Calculated properties

[the RPA on formation and cohesion (on r²SCAN's orbitals)] MnP-type PtGe (Pnma): formation energy from exact exchange plus RPA correlation (EXX+RPA) = -0.45 eV atom⁻¹, cohesive energy E_coh from ACFDT-RPA = 5.17 eV atom⁻¹ [measured: formation enthalpy -91 kJ/mol (by direct synthesis calorimetry)]
[the RPA on formation and cohesion (on r²SCAN's orbitals)] Zr2ZnC (P63/mmc) (remark: from hcp Zr): formation energy from exact exchange plus RPA correlation (EXX+RPA) = -0.582 eV atom⁻¹
[the RPA on formation and cohesion (on r²SCAN's orbitals)] orthorhombic NiGe (Pnma): formation energy from exact exchange plus RPA correlation (EXX+RPA) = -0.24 eV atom⁻¹, cohesive energy E_coh from ACFDT-RPA = 4.30 eV atom⁻¹